Astatine (At)
Ionization energy: 899 kJ/mol

Radon (Rn)
Ionization energy: 1037 kJ/mol

Francium (Fr)
Ionization energy: 393 kJ/mol

Radium (Ra)
Ionization energy: 509 kJ/mol

Actinium (Ac)
Ionization energy: 519 kJ/mol

Thorium (Th)
Ionization energy: 609 kJ/mol

Uranium (U)
Ionization energy: 598 kJ/mol

Neptunium (Np)
Ionization energy: 605 kJ/mol

Plutonium (Pu)
Ionization energy: 581 kJ/mol

Americium (Am)
Ionization energy: 576 kJ/mol